In the lab, CN6O (Pnma) at ambient pressure shows a volume of 13.58 Å³/atom (150 K, diffraction). PET-MAD-S 1.6+D3(BJ) (machine-learned potential) gives CN$_{6}$O [Pnma] (4 GPa) a volume of 11 Å³/atom.
r2SCAN meta-GGA gives CrRh$_{6}$Ir$_{2}$ [C2/m] a volume of 14 Å³/atom.
r2SCAN meta-GGA predicts that ordered Hf$_{0.5}$Zr$_{0.5}$O$_{2}$ [I4$_{1}$/a] has a hydrostatic bulk modulus of 188 GPa.
r2SCAN+rVV10 gives BaAgP(11$\bar{2}$0) with a Nb(110) overlayer a shortest distance across of 2.54 Å and an interface dipole of 1.87 eV.